DFT results

orthorhombic strontium tellurite (SrTeO3) [Pnma], temperature: 300 by Boltzmann equation in PET-MAD, on a structure that the potential relaxed and DFT didn't => MLIP-BTE ⟨κ_lat⟩ at 300 K 3.54 W m-1 K-1, lattice thermal conductivity along the most conductive direction at 300 K from the Boltzmann transport equation with a machine-learned potential 4.26 W m-1 K-1, smallest principal value of the MLIP-based BTE lattice thermal conductivity tensor at 300 K 3.03 W m-1 K-1, ratio of κL along the most conductive direction to that along the least conductive at 300 K (Boltzmann transport, ML interatomic potential) 1.40, isotropic average of κl at 300 K in the absence of isotopic disorder (MLFF-based Boltzmann transport calculation) 3.56 W m-1 K-1, mean frequency-normalised phonon linewidth at 300 K from MLIP-based Boltzmann transport 3.0 %
tetragonal ScGaAl2N4 [P-42m] by MACE-MPA-0 (machine-learned potential) => bulk modulus 174 GPa
BaMg2I6 [P-31m] by r2SCAN+rVV10 => heat of formation -1.43 eV per atom
triclinic Rb3CuCoO5 [P1] by DFT (r2SCAN) => crystal density 3.83 g/cc, formation energy ΔEcp relative to the most competing phases 38 meV atom⁻¹, atomization energy per atom 3.81 eV per atom
A-site-ordered perovskite CaCu3Fe4O12 [Im-3] by r2SCANh => crystal density 5.66 g/cc
orthorhombic mercuric bromoiodide (HgIBr) [Pnma] by rev-vdW-DF2 => crystal density 6.29 g/cc
hexagonal TmHg2 [P6/mmm] by DFT (r2SCAN) => crystal density 13.74 g/cc, formation energy ΔEcp relative to the most competing phases 23 meV atom⁻¹, electronic DOS g(EF) 0.53 per eV per atom
cubic RbPbBr3 [Pm-3m] by DFT (r2SCAN) => heat of formation -1.41 eV per atom
trigonal Al6P5N [P31m] by DFT (PBEsol) => average volume per atom 18.3 Å³/atom
tetragonal KMn2InTe4 [I-42m] by r2SCAN+rVV10 => crystal density 4.70 g/cc, formation energy ΔEcp relative to the most competing phases 120 meV atom⁻¹, atomization energy per atom 3.16 eV per atom
Cs2Pt3Po4 [Fmmm] by r2SCAN+rVV10 => crystal density 8.95 g/cc, atomization energy per atom 3.82 eV per atom
monoclinic CsCO2F [Cm] by PBE0 => heat of formation -1.91 eV per atom
trigonal LiCePd2P2 [P-3m1] by DFT (r2SCAN) => net magnetization 0.00 μB per atom
P [Pm-3m] by DFT (PBE) => crystal density 3.51 g/cc, formation energy ΔEcp relative to the most competing phases 127 meV atom⁻¹; vs expt.: P (phase not stated): density 1.82 g/cm³ (300 K)
cubic CsTlPo [P-43m] by DFT (PBE) => crystal density 6.08 g/cc, atomization energy per atom 2.23 eV per atom
PSI [P21/c] by rev-vdW-DF2 => calculated bandgap energy 1.73 eV
calcia (CaO), -1.6% strain applied along the [111] axis by rigid-ion Morse (force field) => total energy per atom referenced to zero strain 1.296 meV atom⁻¹, uniaxial normal stress (compression negative) -1.868 GPa
orthorhombic K2HgCdP2 [Ibam] by r2SCAN+rVV10 (remark: the crystal is unstable) => −ΔE_rxn for O2 uptake 11.72 eV per molecule
cubic antiperovskite Ca3NBi, with the lattice vectors of Ca3NSb by DFT (PBEsol) => calculated minimum direct band gap 0.270 eV
triclinic Re3S3ICl2 [P-1] by DFT (PBE) => crystal density 5.10 g/cc, atomization energy per atom 4.71 eV per atom
orthorhombic Rb3CuF5 [Immm] by DFT (r2SCAN) => crystal density 4.19 g/cc, formation energy ΔEcp relative to the most competing phases 49 meV atom⁻¹, atomization energy per atom 3.74 eV per atom
graphite (C) [P63/mmc], +2.4% biaxial strain in the (0001) plane by r2SCAN+rVV10 => average volume per atom 9.1 Å³/atom; vs expt.: unstrained C (P63/mmc): volume 8.82 Å³/atom (diffraction)
tetragonal Y2Mg2In [I4/mmm] by r2SCAN, for the best-conducting or the mean polarisation => energy ħω_pl of the lowest plasma resonance (highest-conductivity or mean polarisation) 12.02 eV
hexagonal PdNiSi [P-62m] by WC => electronic density of states near the Fermi level (within about 0.4 eV) 0.279 states/eV per atom
La2SnGe2 [P4/mbm] by DFT (r2SCAN) => crystal density 6.76 g/cc, atomization energy per atom 4.65 eV per atom, electronic DOS g(EF) 0.429 per eV per atom
cubic CaCd3 [Pm-3m] by DFT (PBEsol) => average volume per atom 23.7 Å³/atom
orthorhombic CsSmHf2O6 [Pmc21] by DFT (r2SCAN) => heat of formation -3.43 eV per atom
orthorhombic CsGeSi4B [Ama2] by DFT (r2SCAN) => bulk modulus 76 GPa
hexagonal indium(II) telluride (InTe) [P63/mmc] by r2SCAN+rVV10 => crystal density 5.60 g/cc, formation energy ΔEcp relative to the most competing phases -40 meV atom⁻¹, atomization energy per atom 3.01 eV per atom; vs expt.: InTe (I4/mcm): density 6.29 g/cm³ (298 K)
2H-gold, +1% isotropic strain within the (11-20) plane by SevenNet-l3i5 (machine-learned potential) => total energy per atom referenced to zero strain 1.098 meV atom⁻¹, mean biaxial stress (tension positive) 1.018 GPa
triclinic La4Ti5Te3O24 [P1], neutral titanium monovacancy (V_Ti) (site 1 of 5), 36 atoms per supercell by DFT (PBE) => calculated largest spacing between adjacent energy levels near the Fermi level 1.831 eV, calculated gap between the highest occupied and lowest unoccupied levels 0.000 eV
orthorhombic K2SnSe3 [Pnma] by r2SCAN+rVV10 => calculated Eg^dir 0.59 eV